Simulation summary

crystal; space group; functional; remark; result; lab value
Ba3ZnMo2O9; C2; DFT-HSE06; -; calculated minimum direct band gap 1.29 eV; -
C9H19BN4O5; Cc; DFT-HSE06; -; "calculated minimum direct band gap 5.83 eV; calculated band gap with SOC 5.80 eV"; -
ZnSiAsP; I212121; DFT-HSE06; -; "calculated minimum direct band gap 1.86 eV; calculated band gap with SOC 1.77 eV"; -
K3NaNp2Te6; C2/m; r²SCAN+rVV10; -; "calculated minimum direct band gap 0.95 eV; calculated band gap with SOC 0.82 eV"; -
BaSn2S5; Pccn; RPBE; -; calculated minimum direct band gap 1.73 eV; -
vacancy-ordered double perovskite Rb2ZrI6; -; DFT-HSE06; -; "calculated minimum direct band gap 2.54 eV; calculated band gap with SOC 2.33 eV"; -
cubic KZnF3; -; r²SCAN0; -; calculated minimum direct band gap 9.57 eV; -
BaBe2As2; I4/mmm; DFT-HSE06; -; calculated minimum direct band gap 0.77 eV; -
Ba2AmB6O12; R-3; DFT-HSE06; -; calculated minimum direct band gap 1.45 eV; -
Mg2HgZnS4; I-42m; DFT-HSE06; -; calculated minimum direct band gap 2.79 eV; -
TiPdPb; F-43m; r²SCANh; -; "calculated minimum direct band gap 1.61 eV; theoretical density 9.86 g/cm³; energy relative to competing phases -31 meV/atom"; -
K2CdCl4; Pbam; DFT-HSE06; -; "calculated minimum direct band gap 5.20 eV; calculated band gap with SOC 5.06 eV"; -
Rb2PbSeS; P21/m; DFT-HSE06; -; "calculated minimum direct band gap 2.01 eV; calculated band gap with SOC 1.59 eV; calculated lowest direct bandgap including spin-orbit interaction 1.85 eV"; -
Ba2PuHfO6; R-3; DFT-r2SCAN; -; "calculated minimum direct band gap 1.26 eV; calculated band gap with SOC 1.46 eV"; -
FrRbTe5; Cm; DFT-HSE06; -; "calculated minimum direct band gap 1.24 eV; calculated band gap with SOC 0.87 eV; calculated lowest direct bandgap including spin-orbit interaction 1.13 eV"; -
BaHoFe2O5; Pmma; DFT-HSE06; 4f levels left out; calculated minimum direct band gap 2.01 eV; -
PuS2Br2; C2/m; DFT-HSE06; -; calculated minimum direct band gap 1.43 eV; -
C14H14Mn2NO8P; P-1; r²SCAN+rVV10; -; calculated minimum direct band gap 2.50 eV; -
AgCuZnGeTe4; I-4; DFT-HSE06; -; "calculated minimum direct band gap 0.35 eV; calculated band gap with SOC 0.10 eV"; -
Mg3FeCl8; C2/m; r²SCAN+U+rVV10; -; calculated minimum direct band gap 3.26 eV; -
SrO; P63/mmc; DFT-HSE06; -; "calculated minimum direct band gap 4.53 eV; calculated band gap with SOC 4.53 eV"; "SrO (Fm-3m): band gap 5.7 eV; SrO (NaCl structure, Fm-3m): smallest direct gap 5.79 eV (2 K, at X)"
double perovskite Sm2MgIrO6; -; DFT-HSE06; 4f levels left out; calculated minimum direct band gap 1.52 eV; -
pyrophanite (MnTiO3); -; HSE06+D3; D3 may have made this false; calculated minimum direct band gap 3.67 eV; -
Rb2EuF4; I4/mmm; DFT-HSE06; -; calculated minimum direct band gap 1.10 eV; -